[PBEsol+DMFT] D019 SnNi3: linear specific heat coefficient γ = 7.284 mJ/(mol K²); vs experiment: Sommerfeld coefficient = 9 mJ/(mol K²) (from the heat capacity, on a polycrystal)
[PBEsol+DMFT] Co4Ni3Ga (space group I4/mmm), on the lattice of Pt4Ni3Ga: linear specific heat coefficient γ = 384.48 mJ/(mol K²)
[PBEsol+DMFT] MoTaN2 (space group Pmma): linear specific heat coefficient γ = 4.052 mJ/(mol K²)
[PBEsol+DMFT] A15 triniobium germanide (Nb3Ge) (space group Pm-3n): linear specific heat coefficient γ = 17.872 mJ/(mol K²); vs experiment: Sommerfeld coefficient = 30.4 mJ/(mol K²) (A15)